Simulation summary

RbY2SbS5 (P2_1/m) by r2SCAN+rVV10 => volume 28.4 Å³/atom
CuPt-ordered Ga2PAs (R3m) by PBEsol => volume 22.0 Å³/atom
ThPt2 (Pnma) by PBE => volume 21.4 Å³/atom
2H-SnS2 (P-3m1) by MACE-MPA-0+D3(BJ) (machine-learned potential) => volume 22.2 Å³/atom
TiNiGeSb (P4/nmm) by r2SCAN+rVV10 => volume 16.2 Å³/atom
ZrTl3 (Pm-3m) by r2SCAN => volume 24.4 Å³/atom
Fe5Ti3O12 (P1) by r2SCAN+U => volume 10.5 Å³/atom
BaSn (Cmcm) by optB88-vdW => volume 40.9 Å³/atom; vs observed: volume = 38.53 Å³/atom (diffraction)
CdCo2Ge (Fm-3m) by PBEsol => volume 12.8 Å³/atom
Na3CrO3N (Pmn2_1) by PBE => volume 15.4 Å³/atom
WC-type NbN by optB88-vdW => volume 11.1 Å³/atom; vs observed: volume = 10.44 Å³/atom (diffraction)
Tc2Al (I4/mmm) by r2SCAN => volume 13.9 Å³/atom